Calculated properties

At the vdW-DF-cx level, YAB (YAl3(BO3)4) [R32] shows an elastic constant C33 of 258 GPa and an elastic constant C44 of 72.7 GPa. When it is measured, the C33 is 270.9 GPa (295 K, ultrasonic pulse-echo) and the C44 is 74.9 GPa (295 K, ultrasonic pulse-echo). According to DFT-PBEsol, YNiZn4 [P-6m2] has an elastic constant C33 of 207.1 GPa, an elastic constant C44 of 55.48 GPa and a Poisson's ratio (Hill average) of 0.286. At the DFT-PBEsol level, CuCNSe [R3m] shows an elastic constant C33 of 191.9 GPa, an elastic constant C44 of 8.52 GPa, a highest zone-centre vibration of the computed cell of 2151 cm⁻¹, a Poisson's ratio (Hill average) of 0.356, a longitudinal speed of sound in a polycrystal of 4.326 km/s and a transverse speed of sound in a polycrystal of 2.043 km/s. According to DFT-r2SCAN, TiMoP2 [P63/mmc] has an elastic constant C33 of 374.4 GPa, an elastic constant C44 of 180.0 GPa, a Poisson's ratio (Hill average) of 0.241, a longitudinal speed of sound in a polycrystal of 7.561 km/s, a transverse speed of sound in a polycrystal of 4.418 km/s and an elastic Debye temperature of 594.5 K. According to DFT-PBEsol, TiAuAl [P-62m] has an elastic constant C33 of 148.2 GPa, an elastic constant C44 of 75.88 GPa, a Poisson's ratio (Hill average) of 0.337, a longitudinal speed of sound in a polycrystal of 4.779 km/s, a transverse speed of sound in a polycrystal of 2.368 km/s and an elastic Debye temperature of 312.2 K. According to r²SCAN+D3(BJ), La4PdCuZn2 [P-6m2] has an elastic constant C33 of 20.30 GPa, an elastic constant C44 of 16.42 GPa, a Poisson's ratio (Hill average) of 0.239, a longitudinal speed of sound in a polycrystal of 2.640 km/s, a transverse speed of sound in a polycrystal of 1.547 km/s and an elastic Debye temperature of 173.0 K. According to DFT-r2SCAN, Nb6InS8 [P3] has an elastic constant C33 of 237.9 GPa, an elastic constant C44 of 70.33 GPa and a Poisson's ratio (Hill average) of 0.235. According to DFT-PBEsol, Cu2GaInO4 [P-3m1] has an elastic constant C33 of 413.9 GPa, an elastic constant C44 of 22.60 GPa, a Poisson's ratio (Hill average) of 0.364, a longitudinal speed of sound in a polycrystal of 5.666 km/s, a transverse speed of sound in a polycrystal of 2.623 km/s and an elastic Debye temperature of 381.0 K.